DFT-r2SCAN run on Sc3AuC (Imma) finished: unscreened Drude plasma frequency ħω_p = 2.35 eV, smallest eigenvalue of the unscreened plasma frequency tensor = 1.95 eV, lowest plasmon energy ħω_pl = 7.53 eV, α_s (opaque sample) = 55 %, light transmittance τ_v of a 10 nm layer = 29 %, spectral width of the indefinite-permittivity range = 0.00 eV
r2SCAN+rVV10 run on Ba₂GeTe₂Se₂ (P2₁/m, #11) finished: rigidity modulus = 15 GPa, Young modulus = 38 GPa
DFT-r2SCAN run on Pt₅Tm₃ (Cmcm, #63) (remark: 4f moments left out) finished: net magnetic moment μ = 0.00 μB/atom
DFT-r2SCAN run on GaRh₂Y₆ (Immm, #71) finished: DOS(E_F) = 0.69 per eV per atom
DFT-r2SCAN run on BaTeF₆ (C2/m, #12) finished: calculated energy band gap = 4.81 eV
r2SCANh run on AgCaSb (P6₃mc, #186) finished: calculated smallest valence-to-conduction band gap at the same k-point = 1.281 eV
DFT-HSE06 run on Ca2Pt3O8 (R-3m) finished: calculated minimum direct energy gap = 3.08 eV, calculated E_g^SOC = 2.98 eV, calculated spin-orbit-corrected direct band-gap energy = 3.14 eV
HSE06+BSE run on RbCs₃N₆Br₂ (P4, #75), on the lattice of Cs3RbN6I2 finished: binding energy of the lowest zero-momentum exciton = 2.461 eV
r2SCAN+rVV10 run on zinc-blende Ge₀.₅Si₀.₅ (F4̄3m, #216) finished: rigidity modulus = 64 GPa, Young modulus = 154 GPa
DFT-r2SCAN run on Sn₉Y₂Ca (P4/mmm, #123) finished: ΔE_f = -0.39 eV atom⁻¹
DFT-r2SCAN run on In6WO12 (R-3), at 300 K finished: lattice thermal conductivity (k_L) = 3.5 W/m·K, isotopically pure κ_ph = 3.5 W/m·K, lattice thermal conductivity κ_L for 100 nm grains = 2.6 W/m·K, phonon thermal diffusivity D_ph = 1.3 mm²/s, constant-volume heat capacity = 2.64 MJ/(m³ K), heat-capacity-weighted phonon–phonon linewidth in per cent of frequency = 3.9
DFT-r2SCAN run on BiPd₁₂Hf₃ (P4/mmm, #123) finished: Hf 5d partial density of states at the Fermi level per eV per Hf atom = 0.32, Pd 4d partial density of states at the Fermi level per eV per Pd atom = 0.19, Bi 6s partial density of states at the Fermi level per eV per Bi atom = 0.022, Bi 6p partial density of states at the Fermi level per eV per Bi atom = 1.65
GFN1-xTB (tight binding) run on CuPt₇ (Fm3̄m, #225) finished: lowest zone-centre optic mode frequency (negative when imaginary) = 70.91 1/cm
r2SCAN+rVV10 run on LuNO₅H₂ (P2₁, #4) finished: abs(C_Q) for N = 0.475 MHz, highest NQR transition frequency for N = 0.448 MHz
DD-RSH-CAM run on 15R-ZnS (R3m), Li on Zn's site, site 3a at 0 0 0 (remark: further charges may be stable) finished: transition level ε(+1/0) measured from the VBM = 0.56 eV, transition level ε(+1/0) measured down from the CBM = 3.57 eV, transition level ε(0/-1) measured from the VBM = 0.58 eV, transition level ε(0/-1) measured down from the CBM = 3.56 eV; vs measured: ZnS (phase not stated): defect level above the valence band 150 meV (for Li, acceptor)
DFT-r2SCAN run on silver aluminum sulfide (R3m, #160) finished: average volume per atom = 18.4 Å³ per atom; vs measured: AgAlS2 (P3m1): volume 18.14 Å³/atom (diffraction)
DFT-r2SCAN run on SnIr₂Ca₈ (C2, #5) finished: average QTAIM charge of Ca = 1.12 e, average QTAIM charge of Ir = -3.24 e, average QTAIM charge of Sn = -2.50 e
DFT (LDA) run on Li₂Sr₂SiGe (P4mm, #99) (remark: without LO-TO splitting) finished: highest-frequency Γ mode without LO–TO splitting = 396 1/cm
r2SCAN+rVV10 run on ditungsten carbide (111)/niobium arsenide (001) interface finished: minimum interfacial distance = 2.21 angstrom
HSE06+D3 run on H₂HgF₄ (C2/m, #12), at 3 GPa finished: lowest zone-centre optic mode frequency (negative when imaginary) = 107.3 1/cm
DFT-HSE06 run on Cs₆SiTeF₈ (Fm3̄m, #225) finished: calculated energy band gap = 3.45 eV
r2SCAN+rVV10 run on P-3m1 SiTe2(0001) on P63/mmc BaNiO3(10-10) (remark: this method failed a lab check: work of separation) finished: work of separation = 0.316 J/m²
DFT-r2SCAN run on Al₆Cu₄Ca (P6̄m2, #187) finished: average volume per atom = 15.5 Å³ per atom
r2SCAN+U run on Rb₂Cr(SO₄)₂·6H₂O (P2₁/c, #14) finished: electric field gradient (EFG) V_zz at rubidium nuclei = -1.48 ×10²¹ V/m², η of the EFG at Rb = 0.83, abs(C_Q) for Rb = 4.79 MHz, highest NQR transition frequency for Rb = 2.66 MHz, electric field gradient (EFG) V_zz at chromium nuclei = -5.42 ×10²¹ V/m², η of the EFG at Cr = 0.21